We ran r2SCAN meta-GGA on Rb2Cr2O7 [C2/c] and found that its computed bandgap energy is 3.11 eV. When C10H6S2 [P-1] (at 1.5 GPa) is calculated with evGW0@r2SCAN, the computed bandgap energy is 4.33 eV. We ran r2SCAN+rVV10 on Ir2Sb3O6 [P21/c] (no spin) and found that its computed bandgap energy is 0.00 eV. We ran SCAN on GeSi7 [P-4m2] (+1.5% biaxial strain in the (001) plane) and found that its computed bandgap energy is 0.52 eV. We ran HSE06 hybrid DFT on Na2NiRh2S6 [C2/m] and found that its computed bandgap energy is 1.39 eV. We ran G0W0 with spin-orbit coupling on Hg3BeSe4 [P-43m] and found that its computed bandgap energy is 0.76 eV. When Dy2S3 (Pnma) is measured, the band gap is 1.77 eV (orthorhombic). When alpha-Dy2S3 (start: r²SCAN) is calculated with GW (G₀W₀@r2SCAN) (remark: 4f levels left out), the computed bandgap energy is 1.72 eV. When CdSb4Te7 [P-3m1] is calculated with HSE06+D3, the computed bandgap energy is 0.18 eV. We ran r2SCAN meta-GGA on Lu7Pd2Te2 [Imm2] and found that its computed bandgap energy is 0.00 eV. Experiment gives La2O3 (P-3m1) a band gap of 6.0 eV. When A-La2O3 is calculated with r2SCAN0, the computed bandgap energy is 6.27 eV. We ran r2SCAN meta-GGA on Mg14HfSb [Amm2] and found that its computed bandgap energy is 0.00 eV. We ran HSE06 hybrid DFT on CsAuMgTe2 [Cmme] and found that its computed bandgap energy is 2.87 eV. When FeSn2F11 [Ibam] is calculated with HSE06 hybrid DFT, the computed bandgap energy is 4.66 eV. We ran r2SCAN meta-GGA on SrCa4Cu2N4 [P4/ncc] and found that its computed bandgap energy is 0.47 eV. We ran HSE06 hybrid DFT on Mg2Al2S5 [P-3m1] and found that its computed bandgap energy is 2.93 eV. When MgAl2S4 (Pnma) is measured, the band gap is 4.14 eV (single crystal, 300 K, optical energy gap). We ran r2SCAN+rVV10 on MgAl2S4 [P-3m1] and found that its computed bandgap energy is 2.46 eV. We ran r2SCANh on BiVO4 [Ama2] and found that its computed bandgap energy is 3.99 eV. When Ba2LaTaO6 [Fm-3m] is calculated with HSE06 hybrid DFT, the computed bandgap energy is 4.99 eV. We ran HSE06 hybrid DFT on Hf2ZrRh [P4/mmm] (+1.6% uniaxial strain along [110], other dimensions held) and found that its computed bandgap energy is 0.00 eV. When BeZnS2 [R3m] is calculated with HSE06 hybrid DFT, the computed bandgap energy is 3.90 eV. When CoC [Fm-3m] is calculated with HSE06 hybrid DFT, the computed bandgap energy is 0.00 eV. We ran HSE06 hybrid DFT on GePo7O16 [C2/c] and found that its computed bandgap energy is 3.28 eV. When Ag5ZnP [P4/mmm] is calculated with HSE12s, the computed bandgap energy is 0.00 eV. Experimentally, Xe (solid, Fm-3m) at ambient pressure has a band gap of 9.32 eV (4.2 K, exciton absorption series limit). When Xe [P63/mmc] (at 2 GPa) is calculated with HSE06+D3, the computed bandgap energy is 7.53 eV. We ran r2SCAN+rVV10 on Cs4Ag2SbP [Amm2] and found that its computed bandgap energy is 1.26 eV. We ran HSE06 hybrid DFT on BaEuInNbO6 [F-43m] and found that its computed bandgap energy is 2.83 eV. We ran r2SCAN meta-GGA on HfTiGe [P4/mbm] (1 + 1 superlattice) and found that its computed bandgap energy is 0.00 eV. When FeAs2O [Pmc21] is calculated with HSE06+D3(BJ), the computed bandgap energy is 1.53 eV. We ran HSE06 hybrid DFT on MnSn2O6 [P42/mnm] and found that its computed bandgap energy is 2.44 eV. We ran HISS on Mg4PdHg2 [R-3m] and found that its computed bandgap energy is 0.00 eV. When Hf2Ti3Fe2 [C2/m] is calculated with r2SCAN meta-GGA, the computed bandgap energy is 0.00 eV. In the lab, unstrained Pt3In (Cu3Au type, Pm-3m) shows a band gap of 0 eV (a metal, no gap). When L12 Pt3In [Pm-3m] (+2.4% uniaxial strain along [001]) is calculated with WC, the computed bandgap energy is 0.00 eV.